Simulation summary

At the PBEsol+SOC level, monoclinic Co1 Fe1 Ni1 Pd1 [P2/m] shows a net magnetic moment μ of 1.4 μB per atom. In experiments on Fe0.25Co0.25Ni0.25Pd0.25 (alloy, Fm-3m), the saturation moment per atom is 1.458 μB (50 K, isothermal magnetization curve).